Simulation summary

DFT-PBEsol run on TiCu₇ (Fm-3m) finished: density of states within about 0.2 eV of the Fermi energy = 0.721 states/eV per atom, spin polarisation near the Fermi level = 52.01 %, highest spin moment of any atom = 0.404 Bohr magnetons
DFT-PBEsol run on zinc cyanamide (I-42d), at 6 GPa finished: computed band gap = 3.69 eV; vs measured: ZnCN2 (I-42d) at ambient pressure: band gap 4.32 eV (indirect gap)
DFT-r2SCAN run on RbSnIO₆ (P6₃22) finished: formation energy per atom = -1.15 eV atom⁻¹
r2SCAN with HSE06 band edges run on BiRuSe (P2₁/c), Br replacing Se (remark: further charges may be stable) finished: (+1/0) thermodynamic transition level above the valence band edge = 0.94 eV, (+1/0) thermodynamic transition level below the conduction band edge = 0.01 eV